Simulation summary

Ta2N (P-3m1), (10-10) surface, 13.4 Å film | DFT-PBE | work function φ: 4.01 eV
KAgAu2Se2 (C2/m) | DFT-HSE06 | magnetic moment: 0.00 μ_B/atom
LiZn2Al (P-3m1) | DFT-r2SCAN | 300 K resistivity of 8-nm-wide square nanowires calculated with the r²SCAN functional: 16.1 μΩ·cm
Zr8Nb3Zn5 (Pm-3m), spin-paired calculation | DFT-r2SCAN | formation energy per atom: -0.13 eV atom⁻¹
LaAu2In2 (P4/nmm) | DFT-r2SCAN | magnetic moment: 0.00 μ_B/atom
BaPb2F6 (I4/mmm) | r2SCAN+rVV10 | minimum optical vibrational frequency: 50 cm⁻¹ | highest vibrational frequency: 350 cm⁻¹
monoclinic cadmium hydroxide | evGW0 | calculated electronic band gap: 4.12 eV [lab value: Cd(OH)2 (P-3m1): band gap 4.45 eV (nanostructure, 40 nm, optical absorption)]
SbIF2 (Amm2) | rev-vdW-DF2 | magnetic moment: 0.00 μ_B/atom